Simulation summary

MoSi2-type Ti2Zn in I4/mmm by r2SCAN => lowest optical phonon frequency at Γ (imaginary shown as negative) 195.0 1/cm, basal-plane resistivity due to electron-phonon scattering at 300 K 44.58 μΩ cm, c-axis resistivity due to electron-phonon scattering at 300 K 61.16 μΩ cm, λ 0.663, electron MFP at 300 K 2.561 nm
GdOs3O9 in P2_1/m by r2SCAN => maximum integrated spin magnetization within an atomic sphere 6.87 μ_B, average spin splitting in the highest 1 eV of occupied states 0.033 eV, average spin splitting in the lowest 1 eV of unoccupied states 0.022 eV, total energy of the lowest non-AM ordering minus that of the lowest AM ordering 0.1 meV per magnetic atom
KNaMnCl4 in P21/m by r2SCAN+U+rVV10 => computed direct gap E_g^dir 4.57 eV
MgZrZn2 in P4/mmm by r2SCAN => Zr 4d electron count per atom (filled states) 3.6, centre of gravity of the occupied Zr 4d states with respect to the Fermi energy -1.60 eV, Zn 3d electron count per atom (filled states) 10, centre of gravity of the occupied Zn 3d states with respect to the Fermi energy -7.39 eV
LiSe2 in P21/c by PBEsol (remark: doubtful: the gap is so narrow that the bands may be crossed or inverted) => computed bandgap energy 0.11 eV
Ba3Ge4Si2 in C2/m by r2SCAN => ⟨ε_2^inter⟩ (800–2500 nm) 10
BaB2Se4 in Cc, Si on the B site (Si(B)), 4a site at x = 0.08, y = 0.48, z = 0.91, growth conditions giving the lowest defect formation energy by r2SCAN+rVV10 with HSE06 band edges => defect formation energy with E_F halfway between the VBM and CBM 1.63 eV
Y(NH3)(BH4)3 in Cmc21, holes by HSE06 + SOC => (PF/τ)_max (300 K) 12 ×10¹⁰ W/(m K² s), (PF/τ)_max (900 K) 29 ×10¹⁰ W/(m K² s)
SrSn3Sb4 in Pnma, neutral Sb-site vacancy (V(Sb)), 4c site (0.07, 0.25, 0.97), under Sb-rich conditions by r2SCAN+rVV10 => formation energy before relaxation 1.74 eV
Cs3NaV2Cl9 in C2/m by r2SCAN+U+rVV10 => atomic volume 26.3 A^3/atom
NbS2Cl2 in C2/m by HSE06 => computed 1L band gap 2.72 eV
Ti2Rh2Zn3 in C2/m by r2SCAN => atomic volume 14.7 A^3/atom
TlHgRhF6 in P312 by r2SCAN => E_hull 18 meV atom⁻¹, atomization energy per atom 3.26 eV/atom, ρ 6.24 g/cc, formation enthalpy with spin-orbit coupling -1.757 eV/atom
Y2Rh3GaSi4 in P-4m2 by r2SCAN => elastic modulus c11 207 GPa, elastic modulus c12 104 GPa, elastic modulus c13 125 GPa, elastic modulus c33 231 GPa, elastic modulus c44 53.6 GPa, elastic modulus c66 24.2 GPa
InAlB2N4 in P3m1 by r2SCAN => electron band mass 0.46 mₑ
YMoGe3 in P6_3/mmc by r2SCAN => shear modulus G 48.3 GPa, tensile modulus 128 GPa, Poisson ratio (ν) 0.33, ρ 7.08 g/cc, bulk modulus 123 GPa, universal elastic anisotropy index 0.73
Sr2AgSbO6 in P21/c by r2SCAN => vibrational free energy F_vib at T = 50 K 59 meV atom⁻¹, vibrational free energy F_vib at T = 100 K 57 meV atom⁻¹, vibrational free energy F_vib at T = 200 K 46 meV atom⁻¹, vibrational free energy F_vib at T = 298 K 26 meV atom⁻¹, vibrational free energy F_vib at T = 600 K -70 meV atom⁻¹, vibrational free energy F_vib at T = 1000 K -255 meV atom⁻¹
TaNbVWTe8 in Cm, +4.5% (100) biaxial strain by HSE06 => total magnetic moment per atom 0.24 μB/atom
K2Cu3Ge5O14 in P-1 by r2SCAN and HSE06 => ε_s 8.1
Sr2PdZnN in P2_1/m by r2SCAN => Re ε_r at 633 nm wavelength 6.5, imaginary part of the dielectric function at 633 nm 8.9
BaMg2In2 in I4/mmm by r2SCAN => formation energy per atom -0.42 eV/atom
tetragonal CsO2 in I4/mmm, +2.4% (001) biaxial strain by PET-OMat-S (machine-learned potential) (remark: without LO-TO splitting) => ω_max(Γ) 1157 1/cm; vs experiment: unstrained CsO2 (I4/mmm): highest zone-centre phonon 1136 cm⁻¹ (single crystal, Raman)
Ca4MgSi2N6 in Fddd, at a temperature of 600 K by r2SCAN => a-axis lattice thermal conductivity 3.3 W/(m·K), κ_L along b 1.8 W/(m·K), lattice thermal conductivity κ_l in the c direction 1.9 W/(m·K)
Ta2PtGa3 in P6_3/mmc by r2SCAN => reflectance at 450 nm 50 %, reflectance at 550 nm 48 %, reflectance at 633 nm 47 %, reflectance at 650 nm 47 %
C11H10Cl2N2NiO in P-1 by r2SCAN+rVV10 => E_hull 270 meV atom⁻¹, atomization energy per atom 4.91 eV/atom, ρ 1.82 g/cc
TiRuO3 in R3c by r2SCAN+rVV10 => computed bandgap energy 0.64 eV
Ti4AlO2S in P-6m2 by MACE-MPA-0 (machine-learned potential) (remark: doubtful: it relaxed to a cell whose proportions differ from the given one's by over 8%) => elastic stiffness c44 96.13 GPa, Poisson's ratio ν_H in the Hill approximation 0.309, polycrystalline longitudinal sound velocity 7.277 km/s, aggregate shear-wave velocity V_S 3.827 km/s, Debye characteristic temperature from elastic data 546.7 K
cubic ZrO2(111)/TiO2(100) [P4_2/mnm] interface by r2SCAN+rVV10 => interfacial work of separation 1.50 J m⁻², minimum interfacial distance 1.80 Å, interface dipole potential step ΔV -0.720 eV
Sn4Si in P-3 by r2SCAN => atomic volume 31.9 A^3/atom
Co2CuNi2Al5 in Amm2 by r2SCAN => computed bandgap energy 0.00 eV
K4AtO5 in I4 by r2SCAN => density-of-states mass of conduction electrons 6.4 mₑ, electron effective density of states (Nc) at 300 K 4e+20 cm⁻³, energy offset of the next same-spin conduction band 2.23 eV, m_h* 17 mₑ, DOS effective mass m*_DOS (holes) 18 mₑ, 300 K effective density of valence-band states N_V 1.9e+21 cm⁻³
CuAl2Br8 in C2/m by r2SCAN+U+rVV10 => atomic volume 30.3 A^3/atom